First-principles data

At the r2SCAN0 level, rhombohedral Bi2Te3 shows an aggregate shear modulus of 12.8 GPa, a Young's modulus (isotropic average) of 31.8 GPa, an isotropic Poisson's ratio of 0.243, a C11 of 66.3 GPa, a C12 of 17.9 GPa and a C13 of 9.9 GPa. When Bi2Te3 (R-3m) is measured, the shear modulus is 18 GPa (polycrystal, 300 K, resonant ultrasound), the Young's modulus is 32 GPa, the C11 is 68.5 GPa (280 K, ultrasound), the C12 is 21.8 GPa (280 K, ultrasound) and the C13 is 27.04 GPa (single crystal, 300 K, sound velocity).